zinc-blende CdS [F-43m], at 2 GPa
functional: GW (G0W0@PBE)
calculated smallest direct gap: 2.011 eV
experiment: CdS (sphalerite, F-43m) at ambient pressure: band gap 2.42 eV (298 K)

InBPSb [R3m], +3% biaxial strain in the (0001) plane
functional: HSE06@PBE
calculated smallest direct gap: 0.980 eV

Ag1 Bi1 Nb2 O6 [Pmm2, orthorhombic], at the lattice parameters of AuBiNb2O6
functional: DFT (PBE)
calculated smallest direct gap: 0.328 eV

rock-salt BaSe [Fm-3m], -1% biaxial strain in the (001) plane
functional: HSE06@PBE
calculated smallest direct gap: 2.891 eV
experiment: unstrained BaSe (NaCl structure, Fm-3m): smallest direct gap 3.66 eV (2 K, at X)

hexagonal zinc telluride [P6_3mc, hexagonal], under uniaxial strain of +0.8% in the [0001] direction
functional: HSE06 hybrid DFT
calculated smallest direct gap: 2.267 eV
experiment: ZnTe (P63mc): band gap 2.3 eV (nanostructure, micro-photoluminescence of single nanowires at room temperature)

rock-salt thallous chloride [Fm-3m, cubic]
functional: PBE0
calculated smallest direct gap: 3.589 eV
experiment: TlCl (Pm-3m): smallest direct gap 3.42 eV

B3 beryllium selenide
functional: DFT-LDA
calculated smallest direct gap: 4.415 eV
experiment: smallest direct gap 5.5 eV (zincblende, direct gap at zone centre)

Al1 Ga1 O3 [Cm, monoclinic]
functional: HSE06@PBE
calculated smallest direct gap: 5.163 eV
experiment: Al1 Ga1 O3 (alloy, R-3c): band gap 6.45 eV (film, XPS energy-loss onset)

HfSe2 [P42/nmc]
functional: HSE06@PBE
calculated smallest direct gap: 1.040 eV
experiment: HfSe2 (1T, P-3m1): smallest direct gap 2.02 eV (reflectivity)

Ag3 Li4 Na1 S4 [P-43m, cubic], +1% isotropic strain within the (001) plane
functional: HSEsol
calculated smallest direct gap: 1.969 eV

C2 Hf1 Si1 [P3m1, trigonal]
functional: PBE0@PBE
calculated smallest direct gap: 2.284 eV

Ag1 Sc1 Se2 [P-3m1, trigonal], +0.75% isotropic strain within the (0001) plane
functional: DFT-LDA
calculated smallest direct gap: 0.958 eV

4H-zinc(II) sulfide(10-10) slab [P6_3mc, hexagonal], 16.7 Å thick
functional: HSEsol
calculated smallest direct gap: 2.856 eV
experiment: bulk ZnS (4H, P63mc): band gap 3.85 eV

half-Heusler ScPdSb [F-43m, cubic], under 1.5 GPa pressure
functional: GLLB-SC
calculated smallest direct gap: 1.247 eV

Na3SbS4 [I-43m]
functional: HSE06 hybrid DFT
calculated smallest direct gap: 3.166 eV

Li2O [Fm-3m], -1% biaxial strain in the (001) plane
functional: HSE06@PBE
calculated smallest direct gap: 7.272 eV